Calculated properties

- ordered In0.25Al0.75As (P-43m, cubic): GGA-PBEsol volume 24 Å³/atom
- Ni(NH3)2I2 (P2/m): r2SCAN+rVV10 volume 14 Å³/atom
- lithium strontium arsenide (LiSrAs) (P63/mmc, hexagonal): r2SCAN+rVV10 volume 23 Å³/atom [lab value: LiSrAs (Pnma): volume = 23.13 Å³/atom (295 K, diffraction)]
- A15 Ta3Au: GGA-PBEsol volume 17 Å³/atom [lab value: volume = 17.78 Å³/atom (diffraction)]